DFT results

Q: What does r2SCAN give for intermetallic LaPd₂Zn₄ (#136)?
A: The atomic volume is 17 Å³/atom.

Q: What does r2SCAN give for SrAlSiN₃ (#26)?
A: The atomic volume is 12 Å³/atom.

Task: estimate the r2SCAN result for intermetallic HfCuAu (#107).
Answer: atomic volume 17 Å³/atom

Task: estimate the CHGNet 0.3.0 (machine-learned potential) result for ilmenite-type CaSnO₃ (-3% biaxial strain in the (0001) plane).
Answer: atomic volume 13 Å³/atom
Experiment gives unstrained CaSnO3 (R-3) a volume of 13.29 Å³/atom (diffraction).

Task: estimate the r2SCAN+rVV10 result for potassium thallium uranium telluride (KTl₂UTe₄) (#10).
Answer: atomic volume 36 Å³/atom

Task: estimate the HSE06 result for Ta5Pb (Cmmm).
Answer: atomic volume 19 Å³/atom

Q: What does HSE06+D3 give for C₁₃H₁₂N₂O₂ (#2) (+1.6% biaxial strain in the (001) plane)?
A: The atomic volume is 10 Å³/atom.
Measurements on unstrained C13H12N2O2 (P-1) find a volume of 10.06 Å³/atom (298 K, diffraction).

Task: estimate the r2SCAN+rVV10 result for Pb(O₂)Br₂ (#12).
Answer: atomic volume 29 Å³/atom

Task: estimate the r2SCAN result for niobium nickel silicide (Nb₄NiSi) (#97).
Answer: atomic volume 16 Å³/atom

Task: estimate the r2SCAN+rVV10 result for barium copper arsenide (BaCuAs) (#187).
Answer: atomic volume 25 Å³/atom

Q: What does r2SCAN give for La2PdCu2 (C2/m)?
A: The atomic volume is 23 Å³/atom.

Q: What does MACE-MPA-0 (machine-learned potential) give for Cs4Sn2Cl4IBr3 (Amm2)?
A: The atomic volume is 43 Å³/atom.

Q: What does PBEsol give for Cs₂Ga₂As₂O (#12)?
A: The atomic volume is 26 Å³/atom.

Q: What does PBEsol+D3(BJ) give for Xe (#229) (at 1.5 GPa)?
A: The atomic volume is 45 Å³/atom.

Task: estimate the HSE06+D3 result for Be2F3I (Cm) (+0.5% uniaxial strain along [010]).
Answer: atomic volume 20 Å³/atom

Task: estimate the r2SCAN result for intermetallic Mn₂Pd₃Sn (#12).
Answer: atomic volume 16 Å³/atom